P63/mmc AuSn(10-11) on P-3m1 Mg3Sb2(10-11) by r2SCAN+rVV10 -> d_min (film–substrate) 2.65 angstrom
LaAs2 [P21/c, monoclinic], tellurium-for-arsenic substitution, site multiplicity 4, Wyckoff letter e, coordinates 0.46 0.15 0.67 by r2SCAN+rVV10 with HSE06 band edges -> E(+/0) - E_VBM 0.26 eV, E_CBM - E(+/0) 0.14 eV, E(0/−) - E_VBM 0.26 eV, E_CBM - E(0/−) 0.14 eV
AgFeF5 [C2/c, monoclinic], T = 300 K by r2SCAN+U -> phonon frequency below which 50% of the heat is carried 74 cm-1, phonon frequency below which 90% of the heat is carried 341 cm-1
TiTaMoRh [F-43m, cubic] by r²SCAN -> ħω_p 3.81 eV, square root of the mean-square Fermi velocity 4.96 ×10⁵ m/s, ρ·λ 18.6 ×10⁻¹⁶ Ω m²
rhombohedral Al4C3 [R-3m, rhombohedral], nickel-for-aluminum substitution, 6c position, (x, y, z) = (0, 0, 0.29) by r2SCAN with HSE06 band edges -> unpaired-spin count for q = 0 3, unpaired-spin count for q = -1 2, unpaired-spin count for q = -2 1, unpaired-spin count for q = -3 0.00
BiFeO3 [R3m] by PBEsol+U -> longitudinal e_max 4.34 C/m2, magnitude of dh 18.3 pC/N, maximum longitudinal piezoelectric voltage coefficient 210 mV m/N, maximum k_t² 39.7 %, highest thickness-shear piezoelectric coupling K² 88.9 %, maximum effective transverse piezoelectric stress constant of a clamped thin film 14 C/m2
MgCdO2 [Cm, monoclinic], indium-for-cadmium substitution, site at 0.51 0 0.51, multiplicity 2, Wyckoff letter a by DD-RSH-CAM -> E(+/0) - E_VBM 3.68 eV, E_CBM - E(+/0) 0.06 eV
Rb2HgNp3O12 [C2/m, monoclinic] by r2SCAN shifted to the HSE06 gap -> calculated energy difference ΔE (absorption onset minus band gap) 0.62 eV, direct absorption onset at α = 10 μm⁻¹ 3.80 eV, α at 589 nm (direct transitions only) 0.00 per μm, ideal PCE at 0.5 μm absorber thickness (direct transitions only) 2.2 %
B2 CoFe [Pm-3m] by TM -> E_form -0.1 eV/atom
ScRuNiGa [F-43m] by r²SCAN (remark: without LO-TO splitting) -> maximum zone-center phonon frequency (no LO-TO splitting) 271 cm-1
NaCl-type NpSb by r2SCAN+rVV10 -> N(EF) including spin-orbit coupling 0.19 per eV per atom
Ag2MnZrSe4 [Fmm2, orthorhombic] by optPBE-vdW (remark: doubtful) -> effective mass of electrons 1.36 m_e
MgHgS2 [R3m, rhombohedral] by r2SCAN + spin-orbit coupling (remark: The undoped crystal's own electrons and holes change the coefficient by 10 μV/K or more up to 10¹⁸ per cm³ at 900 K, and the second set's often at heavier doping and lower temperature too. Those values hang on the gap, and on giving electrons and holes the same relaxation time. r2SCAN usually makes a gap too narrow. HSE06 gives these bands a gap of 1.68 eV) -> intrinsic σ/τ along the a axis at 600 K 0.00015 ×10¹⁸ per Ω m s, intrinsic σ/τ along the a axis at 900 K 0.0096 ×10¹⁸ per Ω m s, intrinsic electrical conductivity in the c direction divided by the relaxation time at 600 K 9.1e-05 ×10¹⁸ per Ω m s, intrinsic electrical conductivity in the c direction divided by the relaxation time at 900 K 0.0058 ×10¹⁸ per Ω m s
Fe2MoAl [P4/mmm, tetragonal] by r²SCAN -> average Bader volume of Fe 14.5 Å3, average Bader volume of Mo 15.3 Å3, average Bader volume of Al 8.5 Å3
Sr3Ga2As4 [C2/m, monoclinic] by AM05 -> electronic DOS in a window of about ±0.2 eV centered on the Fermi energy 0.097 states/eV per atom
Dy4NiGa12 [Im-3m, cubic] by r²SCAN -> unscreened Drude plasma energy 3.51 eV, lowest bulk plasmon energy 14.49 eV, Q_LSP (−ε′/ε″) at 633 nm 0.14, solar absorptance αs (opaque) 32 %, luminous transmittance of a 10 nm thick film 13 %, ⟨ε2^inter⟩ (800–2500 nm) 63
SbN2H6F5 [Pnma, orthorhombic] by r2SCAN+rVV10 -> Vzz(Sb) -33.9 ×10²¹ V/m², ηQ(Sb) 0.10, size of the Sb NMR quadrupolar coupling CQ 446 MHz, maximum antimony nuclear quadrupole resonance (NQR) frequency 133 MHz, Vzz(N) 8.52 ×10²¹ V/m², ηQ(N) 0.14
Zr6PtSb2 [P31m, trigonal], indium-for-antimony substitution, site fraction 1/12 by HSE -> substitution energy E_sub 1.7 eV
Ba4CoRe2O12 [R-3m, rhombohedral] by r2SCAN+U -> μ0M 0.13 T [experiment: saturation moment per atom = 0.08421 μB (powder, 1.8 K, SQUID saturation magnetization)]
Ga4AlAsP4 [Imm2, orthorhombic] by SCAN+rVV10 (remark: doubtful) -> effective mass of electrons 0.31 m_e
Y4PdAg2Al [R-3m, rhombohedral] by r²SCAN -> Y 4d partial density of states at the Fermi level per eV per Y atom 0.85, Pd 4d partial density of states at the Fermi level per eV per Pd atom 0.13, Ag 4d partial density of states at the Fermi level per eV per Ag atom 0.069, Al 3p partial density of states at the Fermi level per eV per Al atom 0.40
Mg2Cd2TeSe3 [C2, monoclinic], nickel-for-magnesium substitution, in the growth environment that most promotes this defect by r2SCAN+rVV10 with HSE06 band edges -> formation energy ΔEf with the Fermi level at the center of the bandgap 0.64 eV
RuAsP [Pmn21, orthorhombic] by HSE06 + spin-orbit coupling -> intrinsic conductivity normalised by the relaxation time τ at 600 K 0.00059 ×10¹⁸ per Ω m s, intrinsic conductivity normalised by the relaxation time τ at 900 K 0.028 ×10¹⁸ per Ω m s
Ba2Cu7(AsO4)6 [P-1, triclinic] by r²SCAN -> C44 38.7 GPa, C55 46.9 GPa, C66 37.4 GPa, C14 3.0 GPa, C15 -8.1 GPa, C16 -17.4 GPa